Calculated properties

formula, space group, case, theory, remark, result, measured
FeCoAl2, Pmma, -, DFT-r2SCAN, -, EFG tensor eigenvalue V_zz for Fe 1.52 ×10²¹ V/m²; Fe quadrupolar asymmetry parameter η_Q 1; EFG tensor eigenvalue V_zz for Co -0.44 ×10²¹ V/m²; Co quadrupolar asymmetry parameter η_Q 0.10; Co quadrupolar coupling constant C_Q (absolute value) 4.45 MHz; highest ν_NQR(Co) 0.953 MHz, -
eitelite Na2Mg(CO3)2, -, -, rVV10, -, second-order elastic constant C33 105 GPa; second-order elastic constant C44 23.6 GPa; second-order elastic constant C66 64.9 GPa, -
aluminum tin selenide (AlSnSe), R-3m, -, r²SCAN with spin–orbit coupling, "The undoped crystal's own electrons and holes change the coefficient by 10 μV/K or more up to 10²⁰ per cm³ at 300 K, up to 10²⁰ at 600 K and up to 10²¹ at 900 K, and the second set's often at heavier doping and lower temperature too. Those values, of which some even have their sign reversed, hang on the overlap, and on giving electrons and holes the same relaxation time. r2SCAN can close a real gap. HSE06 gives these bands no gap", intrinsic carrier conc. (T = 300 K) 2.6e+20 cm⁻³; intrinsic carrier conc. (T = 600 K) 3.2e+20 cm⁻³; intrinsic carrier conc. (T = 900 K) 4.1e+20 cm⁻³, -
PdPtF5, C2/c, -, DFT-r2SCAN, -, density of states at the Fermi energy 0.12 per eV per atom, -
o-HfO2, Pca2_1, interstitial H atom next to a vacant Hf site, DFT-HSE06, v_Hf–H_i(-5) may not be converged; v_Hf(-4) may not be converged; v_Hf can rearrange into a lower defect, E_bind for Fermi energy at the conduction band edge (energy cost of separating the pair) 0.16 eV, -
tin tantalum oxide (Sn2Ta2O7), Fd-3m, -, PBE0, -, volume per atom 14 Å³/atom, volume 13.04 Å³/atom (diffraction)
LiNpSbS4, Imma, -, r²SCAN+rVV10, -, abs(m_spin) on Np (SOC) 2.79 μ_B, -
Ba-Ir-Sn compound BaIrSn3, I4mm, "(101) surface, top layer Ba, then Sn and Ir and, on the other side, top layer Sn, then Sn and Ir", DFT-r2SCAN, -, averaged surface energy E_surf 0.84 J/m2; mean direction-averaged surface stress (tensile positive) 1.1 N/m, -
C13H11NS2, P-1, -, r²SCAN+rVV10, -, avg. Bader vol. (C) 10.9 Å3; avg. Bader vol. (H) 6.4 Å3; avg. Bader vol. (N) 15.7 Å3; avg. Bader vol. (S) 24.0 Å3, -
TiBO3, C2/c, -, r²SCAN+U, -, gravimetric heat capacity at constant volume (298 K) 0.723 J/(g K), -
half-Heusler HfIrSb, -, -, DFT-r2SCAN, -, Hf RMS displacement per axis at 298 K 0.058 Å; Ir RMS displacement per axis at 298 K 0.059 Å; Sb RMS displacement per axis at 298 K 0.061 Å, -
La2GeI2, R-3m, interstitial H, DFT-HSE06, further charges may be stable, (-/+) charge transition level above the VBM 0.63 eV; (-/+) charge transition level below the CBM 0.07 eV, -
In3Te, R-3m, -, DFT-r2SCAN, -, bulk resistivity at room temperature 25 μΩ·cm, -
Hf2ZrTa3Cr6, Cmmm, -, DFT-PBEsol, without LO-TO splitting, top zone-centre optical mode 242 1/cm, -
D019 Mn3Ge(10-10) surface, -, -, DFT-r2SCAN, -, E_vac − E_F 4.2 eV, -
La5Si2P2, Cmce, -, r²SCAN+rVV10, -, B_0 69 GPa, -